formula & symmetry & case & theory & remark & result & experiment \\
\hline
NdAl3(BO3)4 & R32 & at 600 K & DFT-r2SCAN & - & phonon frequency at which cumulative κ$_{lat}$ reaches 50% of the total 117 cm⁻¹; phonon frequency at which cumulative κ$_{lat}$ reaches 90% of the total 320 cm⁻¹ & - \\
YGa4N5 & Cmc21 & - & DFT-r2SCAN & - & cell volume per atom 12.5 A^3/atom & - \\
Ga4Sb3As & P-43m & - & r2SCAN+rVV10 & - & orientation-averaged linear expansion coefficient α(300 K) 6.8 10⁻⁶/K; mean coefficient of linear thermal expansion from 300 to 1000 K 7.2 10⁻⁶/K; coefficient of thermal expansion at 300 K in the full quasiharmonic approximation 7.0 10⁻⁶/K; Gruneisen constant at 300 K 0.82; isochoric temperature derivative of pressure at 300 K 1.2 MPa/K; zero-point volume expansion 0.34 % of volume & - \\
La3RhAg2In3 & P-62m & - & DFT-r2SCAN & - & worst-axis resistivity scaling figure of merit ρ$_{0}$ × λ 20.6 ×10⁻¹⁶ Ω m² & - \\
hexagonal NiAs(10$\bar{1}$0)/cubic InAs(110) & - & - & r2SCAN+rVV10 & - & shortest film–substrate distance 2.43 Å; interface dipole potential 0.522 eV & - \\
Pa(HPO$_{3}$)$_{2}$ & P$\bar{3}$m1, no. 164 & - & r2SCAN+rVV10 shifted to the HSE06 gap & - & direct optical absorption onset E$_{onset}$ at 1 μm⁻¹ 5.16 eV; theoretical absorption onset relative to the band gap 1.62 eV; direct optical absorption onset E$_{onset}$ at 10 μm⁻¹ 7.78 eV; α$_{dir}$(589 nm) 0.00 per μm; maximum theoretical PV efficiency for a 0.5-micrometer-thick absorber (direct absorption only) 0.3 % & - \\
lanthanum(III) tungstate & C2/c, no. 15 & - & DFT-r2SCAN & - & theoretical smallest direct band-gap energy E$_{g}$,dir 4.36 eV; theoretical band gap including spin-orbit coupling 4.25 eV & - \\
Ba5Sb9 & Fdd2 & - & r2SCAN+rVV10 & - & shortest Sb–Sb bond length 2.80 Å; Ba–Sb nearest-neighbor distance 3.38 Å & - \\
K3Na(SO3)2 & P-3m1 & - & DFT-HSE06 & - & theoretical smallest direct band-gap energy E$_{g}$,dir 6.39 eV; theoretical band gap including spin-orbit coupling 6.19 eV & - \\
Tl$_{2}$CuCo$_{3}$F$_{12}$ & P1, no. 1 & - & r2SCAN+U shifted to the HSE06 gap & - & theoretical absorption onset relative to the band gap 0.00 eV; direct optical absorption onset E$_{onset}$ at 10 μm⁻¹ 1.89 eV; maximum theoretical PV efficiency for a 0.5-micrometer-thick absorber (direct absorption only) 21.7 % & - \\
Ag$_{3}$Mg(AsO$_{4}$)$_{2}$ & P1, no. 1 & - & DFT-r2SCAN & - & N$_{V}$ (300 K) 8.1e+20 per cm³; splitting between the top valence band and the next same-spin band 0.08 eV; separation of the valence-band edges of the two spin channels 0.03 eV & - \\
strontium orthogermanate & P2$_{1}$/c, no. 14 & positive charge carriers (holes) & r2SCAN with spin–orbit coupling & The holes are so heavy that they may hop rather than move in bands, which the calculation assumes & Seebeck coefficient at 300 K and a carrier concentration of 1e+18 cm⁻³ 783 uV/K; Seebeck coefficient at 300 K and a carrier concentration of 1e+19 cm⁻³ 585 uV/K; Seebeck coefficient at 300 K and a carrier concentration of 1e+20 cm⁻³ 386 uV/K; Seebeck coefficient at 300 K and a carrier concentration of 1e+21 cm⁻³ 180 uV/K & - \\
sulfur & Pnnm, no. 58 & +3% biaxial strain parallel to (001) & rev-vdW-DF2 & - & cell volume per atom 26.5 A^3/atom & unstrained S (Pnnm): volume = 26.05 Å³/atom (diffraction) \\
Sc$_{2}$Au$_{4}$Zn$_{5}$ & Fmmm, no. 69 & - & DFT-r2SCAN & - & spectral extent of optical hyperbolicity 0.00 eV; interband ε$_{2}$ averaged over 800–2500 nm 52 & - \\
Sn$_{2}$Sb$_{2}$Te$_{5}$ & P$\bar{3}$m1, no. 164 & conduction-band electrons & HSE06 with spin–orbit coupling & - & Seebeck coefficient at 300 K and a carrier concentration of 1e+18 cm⁻³ -287 uV/K; Seebeck coefficient at 300 K and a carrier concentration of 1e+19 cm⁻³ -169 uV/K; Seebeck coefficient at 300 K and a carrier concentration of 1e+20 cm⁻³ -57 uV/K & - \\
Ba$_{3}$IrO$_{5}$ & P42$_{1}$2, no. 90 & - & DFT-r2SCAN & - & maximum local moment m$_{max}$ 1.14 Bohr magnetons; magnetisation μ$_{0M}$ 0.00 T; energy of the lowest non-ferromagnetic order relative to the ferromagnetic state -1 meV per magnetic atom & - \\